Na4CaSi2Se6 (C2) by DFT (r2SCAN) -> energy above hull 0.0 meV/atom, cohesive energy 3.65 eV/atom, density 3.41 g/cm³
YCu8Ag3 (R3m) by DFT (r2SCAN) -> plasma frequency 3.82 eV, rms Fermi velocity 4.65 ×10⁵ m/s, resistivity times mean free path 18.7 ×10⁻¹⁶ Ω m², lowest plasma frequency 3.63 eV, highest plasma frequency 4.17 eV, resistivity times mean free path along best axis 18.5 ×10⁻¹⁶ Ω m²
V2Fe3Ge2 (R3m) by DFT (r2SCAN) -> nearest neighbours (V–Fe) 2.35 Å, nearest neighbours (Fe–Ge) 2.36 Å
Fe3N (P6322) by DFT (r2SCAN) -> volume 10.2 Å³ per atom [expt.: volume 10.58 Å³/atom (diffraction)]
Ag2InGaO4 (P-6m2) by r2SCAN+D3(BJ) -> calculated band gap 0.85 eV
NaNd2CuS4 (Cmcm) by DFT (r2SCAN) -> electron density of states mass 1.0 m_e, effective density of conduction states at 300 K 2.6e+19 per cm³, distance to the next conduction band 0.00 eV, hole mass 1.1 m_e, hole density of states mass 1.8 m_e, effective density of valence states at 300 K 6.2e+19 per cm³
Fm-3m NiSi2(110) on Pm-3m KMgF3(100) by r2SCAN+rVV10 -> shortest distance across 2.87 Å, interface dipole 0.359 eV
(10-10) Y3AgAl3Ge2 surface (P-62m), 6.0 Å film by hybrid DFT (HSE06) -> calculated band gap 0.00 eV